Calculated properties

With HSE06, we obtain for ScBr<sub>2</sub>Cl (C2/m, no. 12) a computed band gap of 4.14 eV.
Calculations on BaLi<sub>2</sub>Si (R-3m, no. 166) with r2SCANh yield a computed band gap of 0.00 eV.
With r2SCAN, we obtain for Ca2Be2ZrN4 (P21/c) a computed band gap of 1.51 eV.
With WC, we obtain for GaAlN2 (P3m1) a computed band gap of 2.82 eV.
Calculations on MgSr<sub>2</sub>Ge<sub>2</sub>O<sub>7</sub> melilite with r2SCANh yield a computed band gap of 5.31 eV.
Calculations on AgK<sub>4</sub>I<sub>2</sub>Cl (R-3m, no. 166) with r2SCAN+rVV10 yield a computed band gap of 1.77 eV.
In experiments on MgSe (zincblende, F-43m), the band gap is 4.0 eV. Calculations on rock salt magnesium selenide (Fm-3m, no. 225) with GW (G₀W₀@LDA) yield a computed band gap of 2.71 eV.
Calculations on MoHfN<sub>2</sub>O<sub>2</sub> (C2/m, no. 12) with r2SCAN yield a computed band gap of 0.97 eV.
With HSE06@PBE, we obtain for AlGaS<sub>3</sub> (C2/m, no. 12) a computed band gap of 1.79 eV.
Calculations on ordered Sc<sub>0.5</sub>In<sub>0.5</sub>N (R3m, no. 160) (uniaxial strain ε = +0.75% along [11-20]) with vdW-DF-C09 yield a computed band gap of 1.34 eV.
With TPSS, we obtain for ordered Ta<sub>0.5</sub>Nb<sub>0.5</sub>C (P4/mmm, no. 123) a computed band gap of 0.00 eV.
In the lab, bulk TiAl (phase not stated) shows a band gap of 0 eV (metallic, no gap). With PBEsol, we obtain for the (110) gamma titanium aluminide surface (6.0-Å-thick slab) a computed band gap of 0.00 eV.
With r2SCAN, we obtain for cubic double perovskite barium magnesium tungstate (10 GPa) a computed band gap of 3.37 eV.
Calculations on SnCsClI<sub>2</sub> (Pmmm, no. 47) with PBE yield a computed band gap of 1.59 eV.
Calculations on Hg<sub>3</sub>SeTe<sub>2</sub> (Imm2, no. 44) (same cell size and shape as Cd<sub>3</sub>SeTe<sub>2</sub>) with PBEsol yield a computed band gap of 0.00 eV.
With HSE06+D3, we obtain for CaSrSe<sub>2</sub>S<sub>2</sub> (C2, no. 5) a computed band gap of 1.79 eV.
In the lab, ZnSe (phase not stated) shows a band gap of 2.7 eV (300 K, direct; zincblende and wurtzite not distinguished). With HSE06, we obtain for B1 zinc(II) selenide a computed band gap of 0.00 eV.
Calculations on Mg<sub>3</sub>SbBr<sub>3</sub> (Pm-3m, no. 221) with HSE06 yield a computed band gap of 1.69 eV.
With HSE06, we obtain for AlHTe2 (Pm) a computed band gap of 2.11 eV.
With WC, we obtain for the (110) AlYSi surface (Cmcm, no. 63) (7.4-Å-thick slab) a computed band gap of 0.00 eV.
Calculations on MgKCsSe<sub>2</sub> (P-4m2, no. 115) with GW (G₀W₀@PBE) yield a computed band gap of 2.86 eV.
When GaAs0.4P0.6 (alloy, F-43m) is measured, the band gap is 2.1 eV (300 K). Calculations on Ga5P3As2 (I-4m2) with B3LYP yield a computed band gap of 1.93 eV.
Calculations on ordered Mg<sub>0.5</sub>Cd<sub>0.5</sub>Te (P3m1, no. 156) with revTPSS yield a computed band gap of 1.53 eV.
With HSE06, we obtain for BeSiN<sub>2</sub> (beryllium silicon nitride) (Pmc2<sub>1</sub>, no. 26) a computed band gap of 6.39 eV.
With rev-vdW-DF2, we obtain for L12 ScAl3 (Pm-3m) a computed band gap of 0.00 eV.
Calculations on Tl<sub>2</sub>C<sub>2</sub>O<sub>5</sub> (C2/c, no. 15) with DD-RSH-CAM with spin-orbit coupling yield a computed band gap of 5.42 eV.
With PBE, we obtain for Ni<sub>8</sub>Y (I4/mmm, no. 139) a computed band gap of 0.00 eV.
Calculations on GeTe<sub>2</sub>O<sub>6</sub> (P2<sub>1</sub>, no. 4) with PBE yield a computed band gap of 2.98 eV.
Calculations on BaRa<sub>2</sub>I<sub>3</sub>F<sub>3</sub> (Cmme, no. 67) with HSE06 yield a computed band gap of 5.19 eV.
With DD-RSH-CAM with spin-orbit coupling, we obtain for TlF (thallium(I) fluoride) (Pbcm, no. 57) a computed band gap of 5.14 eV.
With r2SCAN, we obtain for PtYSi<sub>2</sub> (Immm, no. 71) a computed band gap of 0.00 eV.
With r2SCAN+rVV10, we obtain for TlCdICl2 (Imma) a computed band gap of 2.08 eV.